DFT results

| Crystal | Symmetry | System | Theory | Remark | Result | observed |
|---|---|---|---|---|---|---|
| tetragonal Ti4WIr3 intermetallic | I4/mmm | - | r²SCAN | - | interband ε2 (0.5 eV) 36; interband ε2 (0.75 eV) 23; interband ε2 (1 eV) 24; interband ε2 (1.25 eV) 25; interband ε2 (1.5 eV) 32; interband ε2 (2 eV) 48 | - |
| Sc2AsS | I41/amd | spin-orbit: if heavy | r²SCAN | - | resistivity at 300 K of a square wire 8 nm wide in r2SCAN, with any correction for spin-orbit coupling 30.2 μΩ cm | - |
| hexagonal tungsten molybdenum telluride (W3MoTe8) | P-6m2 | - | r2SCAN+rVV10 and r2SCAN | - | strongest infrared line 238 cm-1; strongest infrared line's intensity 272 km/mol; total infrared intensity 684 km/mol; highest polar longitudinal frequency 293 cm-1 | - |
| rhombohedral gallium oxide (Ga2O3) | R-3 | external pressure of 3 GPa | r²SCAN | - | volume 9.9 Å³ per atom | Ga2O3 (C2/m) at ambient pressure: volume 10.44 Å³/atom (273 K, diffraction) |
| monoclinic Zn3SeS2 | Cc | (010) facet | r²SCAN | - | surface ionization energy 6.20 eV | - |
| C2Cl3N | P21/c | at 1.5 GPa | rVV10 | - | mean electron mass 1.18 electron masses | - |
| monoclinic dysprosium phosphide (DyP5) | P2_1/m | (10-1) facet, terminated by P over DyP2, from the bulk band edges | HSE06 | 4f levels left out | surface electron affinity 4.59 eV | - |
| cubic CaF2 | - | interstitial lithium, growth conditions giving the lowest defect formation energy | r2SCAN with HSE06 band edges | - | formation energy with Fermi level in mid gap -1.28 eV | - |
| orthorhombic La2OSeCl2 | Pmc2_1 | - | r²SCAN | - | energy above hull 80 meV/atom; cohesive energy 5.59 eV/atom; density 5.15 g/cm³ | - |
| tetragonal ordered Hf0.5Zr0.5IrCoIn | P-4m2 | biaxially strained by -2.4% in the (001) plane, cell otherwise fixed | r²SCAN | - | density of states within about 0.2 eV of the Fermi level 0.297 states/eV per atom; spin polarisation near the Fermi level 82.22 %; largest spin moment on one atom 1.321 μB; orbital moment of the most magnetic element 0.030 μB; mean in-plane stress, positive in tension -10.42 GPa | - |
| triclinic lithium vanadium oxide (LiV4O10) | P1 | - | r2SCAN+U | - | nearest neighbours (V–O) 1.58 Å; nearest neighbours (Li–O) 2.05 Å | - |
| Sr3Cu2Sc2O5S2 | I4/mmm | - | r²SCAN | - | bulk over shear modulus 2.02; longitudinal sound speed 5.87 km/s; transverse sound speed 3.21 km/s; mean sound speed 3.58 km/s; Debye temperature 429 K; minimum lattice thermal conductivity 1.1 W/(m K) | - |
| monoclinic Y3Ag4Ga2 intermetallic | C2/m | - | r²SCAN | metallic, and in good metals electrons carry most of the heat | bulk over shear modulus 2.28; longitudinal sound speed 4.14 km/s; transverse sound speed 2.18 km/s; mean sound speed 2.44 km/s; Debye temperature 261 K; minimum lattice thermal conductivity 0.61 W/(m K) | - |
| orthorhombic Zn6As3Br2Cl | Pbam | - | HSE06 | - | calculated least direct gap 2.47 eV; calculated band gap with spin-orbit coupling 2.46 eV | - |
| monoclinic C10H8N2S2 | P2_1/c | external pressure of 3 GPa | HSE06+D3 | - | calculated band gap 3.37 eV | - |
| orthorhombic LaCuGa intermetallic | Imm2 | - | r²SCAN | - | energy of formation -0.51 eV per atom | - |
| tetragonal yttrium copper oxide (Y2CuO4) | I4/mmm | - | r2SCAN and HSE06 | - | static permittivity 18.1 | - |
| monoclinic uranium niobium oxide (UNb2O6) | C2/m | - | r2SCAN+U shifted to the HSE06 gap | - | refractive index at long wavelengths 2.56; electronic permittivity 6.57; refractive index at 589 nm 3.24; birefringence at long wavelengths 0.334; birefringence at 589 nm 1.012; onset of direct absorption at 1 per μm 1.87 eV | - |
| tetragonal TmOI | P4/nmm | thulium interstitial, growth conditions giving the lowest defect formation energy | r2SCAN+rVV10 with HSE06 band edges | - | formation energy with Fermi level in mid gap 1.88 eV | - |
| tetragonal Ag2Zn2Ga intermetallic | P4/mbm | - | r²SCAN | - | interband ε2 (3 eV) 7.1; interband ε2 (5 eV) 2.5 | - |
| orthorhombic Zr2RhIr intermetallic | Cmcm | - | r²SCAN | - | nearest neighbours (Zr–Ir) 2.71 Å; nearest neighbours (Zr–Rh) 2.75 Å | - |
| monoclinic Mg5Bi2 intermetallic | C2/c | - | r2SCAN+rVV10 | - | resistivity times mean free path along worst axis 39.8 ×10⁻¹⁶ Ω m² | - |
| orthorhombic Sm7VO4Se8 | Pbam | - | r2SCAN shifted to the HSE06 gap | - | refractive index at 589 nm (along a) 2.57; refractive index at 589 nm (along b) 2.38; refractive index at 589 nm (along c) 2.53 | - |
| monoclinic MnNi2 intermetallic | C2/m | - | r²SCAN | - | site moments (Mn) 3.58 μB | - |